{"compound": "Sr₃LaV₂O₈", "space_group": "Amm2, no. 38", "method": "HSE06", "sizes of the largest moments within atomic spheres (V) [μB]": 1.41}
{"compound": "CaFe₂Cl₈", "space_group": "C2/c, no. 15", "method": "HSE06", "sizes of the largest moments within atomic spheres (Fe) [μB]": 3.91, "sizes of the largest moments within atomic spheres (Cl) [μB]": 0.19}
{"compound": "Sr₂MnPtO₆", "space_group": "I4/m, no. 87", "method": "HSE06", "sizes of the largest moments within atomic spheres (Mn) [μB]": 2.69}
{"compound": "K2HgNpO6", "space_group": "C2/m", "method": "HSE06", "sizes of the largest moments within atomic spheres (Hg) [μB]": 0.23, "sizes of the largest moments within atomic spheres (O) [μB]": 0.15, "sizes of the largest moments within atomic spheres (Np) [μB]": 0.12}
{"compound": "Li2VF5", "space_group": "C2/c", "method": "HSE06", "sizes of the largest moments within atomic spheres (V) [μB]": 1.52}
{"compound": "MgCrO₃", "space_group": "Pnma, no. 62", "method": "HSE06", "sizes of the largest moments within atomic spheres (Cr) [μB]": 1.73}
{"compound": "MnSn₃Br₆Cl₂", "space_group": "C2/m, no. 12", "method": "HSE06", "sizes of the largest moments within atomic spheres (Mn) [μB]": 4.56}
{"compound": "ZnCo₂SbO₆", "space_group": "P1, no. 1", "method": "HSE06", "remark": "In HSE06's run a moment on Co fell from 1.95 to 0.01 μB. In many like cases that we examined, a state that kept its moment lay lower in HSE06, so this gap may be a higher state's, and far off", "sizes of the largest moments within atomic spheres (Co) [μB]": 2.58}
{"compound": "Cs2CuPdO4", "space_group": "Amm2", "method": "HSE06", "sizes of the largest moments within atomic spheres (Pd) [μB]": 0.43, "sizes of the largest moments within atomic spheres (O) [μB]": 0.23}
{"compound": "hohmannite (Fe₂O(SO₄)₂·8H₂O)", "method": "HSE06", "sizes of the largest moments within atomic spheres (Fe) [μB]": 4.01}
{"compound": "Ba₃PaZr₂O₉", "space_group": "P-3m1, no. 164", "method": "HSE06", "sizes of the largest moments within atomic spheres (Pa) [μB]": 0.74}
{"compound": "NaVF₄", "space_group": "P2₁/c, no. 14", "method": "HSE06", "sizes of the largest moments within atomic spheres (V) [μB]": 1.50}
{"compound": "Ac₂MnN₄", "space_group": "P2₁/m, no. 11", "method": "HSE06", "sizes of the largest moments within atomic spheres (Mn) [μB]": 0.88}
{"compound": "SrIrCl6", "space_group": "C2/m", "method": "HSE06", "sizes of the largest moments within atomic spheres (Ir) [μB]": 0.56}
{"compound": "SrTiH5", "space_group": "Pnma", "method": "HSE06", "sizes of the largest moments within atomic spheres (Ti) [μB]": 0.48}
{"compound": "CsFeAsF₆", "space_group": "C2, no. 5", "method": "HSE06", "sizes of the largest moments within atomic spheres (Fe) [μB]": 3.36}
{"compound": "Cs4PtAs2", "space_group": "R-3m", "method": "HSE06", "sizes of the largest moments within atomic spheres (Pt) [μB]": 0.52, "sizes of the largest moments within atomic spheres (As) [μB]": 0.20}
{"compound": "Fr2RhO3", "space_group": "Cmcm", "method": "HSE06", "sizes of the largest moments within atomic spheres (Rh) [μB]": 0.44, "sizes of the largest moments within atomic spheres (O) [μB]": 0.20}
{"compound": "spinel cobalt ferrite", "space_group": "Fd-3m, no. 227", "method": "HSE06", "sizes of the largest moments within atomic spheres (Fe) [μB]": 4.04, "sizes of the largest moments within atomic spheres (Co) [μB]": 2.46, "sizes of the largest moments within atomic spheres (O) [μB]": 0.26}
{"compound": "Cr₂(PO₄)(P₂O₇)", "space_group": "C2/c, no. 15", "method": "HSE06", "sizes of the largest moments within atomic spheres (Cr) [μB]": 2.15}
{"compound": "CsBiCuCl₆", "space_group": "C2, no. 5", "method": "HSE06", "sizes of the largest moments within atomic spheres (Cu) [μB]": 0.67}
{"compound": "wurtzite cobalt monoxide", "space_group": "P6₃mc, no. 186", "observed": "CoO (Fm-3m): ordered moment 3.864 μB (for Co, 100 K, neutron powder diffraction)", "method": "HSE06", "sizes of the largest moments within atomic spheres (Co) [μB]": 2.48}
{"compound": "Sr₂ZrWO₆", "space_group": "P-1, no. 2", "method": "HSE06", "sizes of the largest moments within atomic spheres (W) [μB]": 0.84}
{"compound": "2H-cuprous ferrite", "space_group": "P6₃/mmc, no. 194", "observed": "CuFeO2 (R-3m): ordered moment 4.4 μB (for Fe, by neutron diffraction)", "method": "HSE06", "sizes of the largest moments within atomic spheres (Fe) [μB]": 4.05, "sizes of the largest moments within atomic spheres (O) [μB]": 0.26}
{"compound": "Sr₄ScRh₂O₉", "space_group": "P321, no. 150", "method": "HSE06", "sizes of the largest moments within atomic spheres (Rh) [μB]": 0.40}
{"compound": "Ba₂UMoO₆", "space_group": "Fm-3m, no. 225", "method": "HSE06", "sizes of the largest moments within atomic spheres (Mo) [μB]": 1.63, "sizes of the largest moments within atomic spheres (U) [μB]": 0.90}
{"compound": "Li₄FeTeO₆", "space_group": "C2, no. 5", "method": "HSE06", "sizes of the largest moments within atomic spheres (Fe) [μB]": 3.46}
{"compound": "Ni5Nb(PO4)6", "space_group": "R3", "method": "HSE06", "sizes of the largest moments within atomic spheres (Ni) [μB]": 1.85, "sizes of the largest moments within atomic spheres (O) [μB]": 0.35}
{"compound": "Cd2RhF8", "space_group": "C2/m", "method": "HSE06", "sizes of the largest moments within atomic spheres (Rh) [μB]": 0.60}
{"compound": "PbBiOsO₆", "space_group": "P-31c, no. 163", "method": "HSE06", "sizes of the largest moments within atomic spheres (Os) [μB]": 0.61}
{"compound": "Sr₂CaTaO₆", "space_group": "P2₁/c, no. 14", "method": "HSE06", "sizes of the largest moments within atomic spheres (O) [μB]": 0.25}
{"compound": "Gd₂V₂O₇", "space_group": "Fd-3m, no. 227", "method": "HSE06", "sizes of the largest moments within atomic spheres (Gd) [μB]": 6.83, "sizes of the largest moments within atomic spheres (V) [μB]": 0.84}